First-principles data

In the lab, BaFe2Se3 (Pnma) shows an ordered moment of 2.75 μB (for Fe, at 5 K, by neutron diffraction, on a powder). BaFe2Se3 (space group Pnma) was studied in rVV10, where its spin magnetic moment μ_S on the iron atom equals 2.37 μ_B.
In experiments on Fe2P (P-62m), the ordered moment is 2.2 μB (for Fe, the largest, at the site with five P neighbours, by neutron diffraction). Within RPBE, Fe2P (space group P-62m) is found to have a spin magnetic moment μ_S on the iron atom of 2.27 μ_B.